cobalt titanium sulfide (Co$_{2}$TiS$_{4}$) [#164]; DFT-r2SCAN; volume per atom: 18.5 Å3/atom
thallium bismuth magnesium bromide (TlBiMgBr$_{6}$) [#163]; r2SCAN+rVV10; energy above hull (E$_{hull}$): 34 meV/atom; cohesive energy: 2.86 eV/atom; theoretical density: 4.93 g/cm3; formation enthalpy with spin-orbit coupling: -1.065 eV/atom
ScZr$_{3}$Co$_{2}$ intermetallic [#26]; DFT-r2SCAN; resistivity–mean free path product along the worst axis: 36.9 ×10⁻¹⁶ Ω m²
La$_{2}$YAl$_{2}$ intermetallic [#127]; DFT-r2SCAN; EFG tensor eigenvalue V$_{zz}$ for La: 11.5 ×10²¹ V/m²; quadrupole asymmetry parameter for lanthanum: 0.08; magnitude of C$_{Q}$(La): 57.1 MHz; highest La NQR frequency: 12.2 MHz; EFG tensor eigenvalue V$_{zz}$ for Y: 7.11 ×10²¹ V/m²; quadrupole asymmetry parameter for yttrium: 0.00
LuGeSe3 [P21/c]; r2SCAN+D4; barrier height for layer gliding: 7.47 meV/Å^2; sliding barrier ΔE$_{slide}$ (larger value if there are two inequivalent gaps): 7.47 meV/Å^2
Pt$_{4}$GaAl$_{3}$ intermetallic [#146]; DFT-r2SCAN; EFG tensor eigenvalue V$_{zz}$ for Ga: -3.12 ×10²¹ V/m²; quadrupole asymmetry parameter for gallium: 0.00; magnitude of C$_{Q}$(Ga): 12.9 MHz; highest Ga NQR frequency: 6.44 MHz; EFG tensor eigenvalue V$_{zz}$ for Al: -1.33 ×10²¹ V/m²; quadrupole asymmetry parameter for aluminum: 0.15
Ti$_{2}$CS [#194]; vdW-DF-cx; ΔE$_{f}$: -1.42 eV/atom
copper (Cu), +1.5% uniaxial strain along [001]; DFT-PBEsol; density of electronic states g(E) within roughly 0.2 eV on either side of the Fermi level: 0.299 states/eV per atom; mean Fermi speed: 10.90 10⁵ m/s; strain-induced change in total energy: 0.729 meV/atom; uniaxial stress (+ tensile, − compressive): 1.413 GPa
Mg$_{3}$Se$_{2}$S(101) [#9]; r2SCAN+rVV10; specific surface energy: 0.68 J/m2
BaAl2Ge2 [Pnma]; DFT-r2SCAN; interband part of Im ε(ω) at a photon energy of 0.5 eV: 3.5; interband part of Im ε(ω) at a photon energy of 0.75 eV: 2.7; interband part of Im ε(ω) at a photon energy of 1 eV: 3.5; interband part of Im ε(ω) at a photon energy of 1.25 eV: 5.1; interband part of Im ε(ω) at a photon energy of 1.5 eV: 7.4; interband part of Im ε(ω) at a photon energy of 2 eV: 18
sodium copper uranium sulfide (NaCu$_{2}$U$_{2}$S$_{6}$) [#2]; DFT-HSE06; theoretical energy gap: 0.28 eV
potassium cerium actinium oxide (K$_{3}$CeAc$_{3}$O$_{8}$) [#166]; r2SCAN shifted to the HSE06 gap + SOC; ordinary refractive index at 589 nm: 1.86; n$_{c}$(589 nm): 1.73
W$_{2}$Ta$_{2}$Si$_{7}$Ge [#107]; PET-MAD-S 1.6 (machine-learned potential); B$_{0}$: 176 GPa
FeZnSb2 [P-3m1]; DFT-r2SCAN; bare intraband plasma frequency ħω_p: 3.91 eV; lowest plasmon energy: 15.94 eV; negative of the ratio of the real to the imaginary part of the permittivity at 633 nm: 0.09; solar-weighted absorptance of an optically thick sample: 39 %; luminous transmittance T$_{lum}$ for a 10 nm thin film: 18 %; avg. Im ε$_{inter}$ for λ from 800 to 2500 nm: 40
CsKPbCl4 [I4mm]; r2SCAN+rVV10 shifted to the HSE06 gap; zero-frequency electronic refractive index: 1.77; electronic contribution to the dielectric constant: 3.12; refractive index n (λ = 589 nm): 1.83; birefringence in the long-wavelength limit: 0.033; Δn at 589 nm: 0.057; Abbe's number: 16
cubic NbN(100) on an orthorhombic YScO$_{3}$(001) substrate; r2SCAN+rVV10; shortest nearest-neighbor distance across the interface: 2.05 angstrom; potential step due to the interface dipole: 0.372 eV
Sc$_{2}$RhZn$_{16}$ intermetallic [#160]; DFT-r2SCAN; interband part of Im ε(ω) at a photon energy of 0.5 eV: 131; interband part of Im ε(ω) at a photon energy of 0.75 eV: 74; interband part of Im ε(ω) at a photon energy of 1 eV: 47; interband part of Im ε(ω) at a photon energy of 1.25 eV: 31; interband part of Im ε(ω) at a photon energy of 1.5 eV: 22; interband part of Im ε(ω) at a photon energy of 2 eV: 20
rubidium scandium hafnium nitride (RbSc$_{2}$Hf$_{5}$N$_{8}$) [#166]; DFT (LDA); volume per atom: 12.0 Å3/atom
calcium copper nitride (CaCuN) [#131], S substitutional on N ($\mathrm{S_{N}}$); DFT-HSE06 (remark: further charges may be stable); (+1/0) charge transition level above the VBM: 1.37 eV; (+1/0) charge transition level below the CBM: 0.01 eV
barium ruthenium oxide (Ba$_{4}$Ru$_{3}$O$_{10}$) [#64]; r2SCAN, Reuss's bound at 300 K; B$_{0}$: 101 GPa; vs observed: bulk modulus = 113.3 GPa (X-ray diffraction to 5.4 GPa)
Fe3Rh4 [I4/mmm]; r2SCAN + SOC; spin magnetisation: 1.69 T
La$_{2}$Au$_{4}$ZnAl$_{3}$ intermetallic [#115]; DFT-r2SCAN; Fermi-level DOS including spin-orbit effects: 0.57 per eV per atom
zincblende SiGe [#216], vacant Si site ($\mathrm{Va_{Si}}$), an ordered alloy; DFT-HSE06 (remark: at or just beyond a band edge in HSE06); (+2/+1) charge transition level above the VBM: -0.06 eV; (+2/+1) charge transition level below the CBM: 1.16 eV
Y6In2Ga [P-62m]; DFT-r2SCAN; ΔE$_{f}$: -0.52 eV/atom
SrAg$_{2}$SiTe$_{4}$ [#23]; SOGGA (remark: without LO-TO splitting); maximum zone-center phonon frequency (no LO-TO splitting): 350 1/cm
CoAg$_{4}$Cu$_{3}$ intermetallic [#156], -1.5% biaxial strain in the (10-10) plane; PBEsol+DMFT; largest paramagnetic-state d-shell local moment at long times: 1.611 μ_B; largest instantaneous d-shell magnetic moment: 1.841 μ_B
Mn$_{2}$Fe$_{3}$Al$_{4}$ intermetallic [#164], (10$\bar{1}$0) surface, 7.1 Å film; PBEsol+SOC; vacuum work function: 4.20 eV
hexagonal GaN(10$\bar{1}$0) on a rhombohedral CaSnO$_{3}$(01$\bar{1}$2) substrate; r2SCAN+rVV10; ideal work of separation: 1.49 J/m2; shortest nearest-neighbor distance across the interface: 1.85 angstrom; potential step due to the interface dipole: 1.45 eV
thallium gold plutonium selenide (TlAuPuSe$_{3}$) [#63]; DFT-HSE06; theoretical min. direct gap: 0.67 eV
yttrium copper oxide (Y$_{2}$Cu$_{2}$O$_{5}$) [#62]; r2SCAN+U; E(lowest collinear) − E(noncollinear): 0.0 meV per magnetic atom; energy lowering due to spin noncollinearity with the structure frozen: 0.0 meV per magnetic atom; energy gain of noncoplanar order over the lowest coplanar or collinear state: 0.0 meV per magnetic atom; stabilisation energy of the lowest-energy order found (collinear or non-collinear) with respect to the candidate's own magnetic order: 0.0 meV per magnetic atom; net moment per magnetic atom from an unconstrained noncollinear calculation: 0.00 μ_B; magnetisation with non-collinear order allowed: 0.00 T
RbAlAs [C2/m]; DFT-PBEsol; hole eff. mass (directional harmonic avg.): 0.412 m₀
tantalum silicide (TaSi) [#63]; DFT-r2SCAN; frequency of the lowest Γ-point optical mode (negative values denote imaginary frequencies): 141.8 1/cm